Computed values

crystal	symmetry	system	experiment	method	calculated energy gap [eV]
rhombohedral LAO	R3̄c	-	band gap = 5.6 eV (single crystal, optical measurement)	r²SCANh	5.20
rhombohedral cesium calcium tantalum chloride Cs₂CaTa₆Cl₁₈	R3̄	-	-	HSE06	1.98
orthorhombic Zr₂BN	Cmcm	-	-	r2SCAN	0.00
monoclinic rubidium thallium zirconium sulfide RbTlZrS₃	P2₁/m	-	-	HSE06	1.93
Ac2O3	P-3m1	-	-	HSE06	4.95
tetragonal MgGa₂SiN₄	I4̄2m	(100) face, 11.4 Å thin film	-	HSE06	1.07
Ba3CaBi2O9	Immm	-	-	HSE06	1.88
trigonal ordered Mg₀.₅Zn₀.₅S	P3m1	under 8 GPa pressure	-	B3LYP	4.40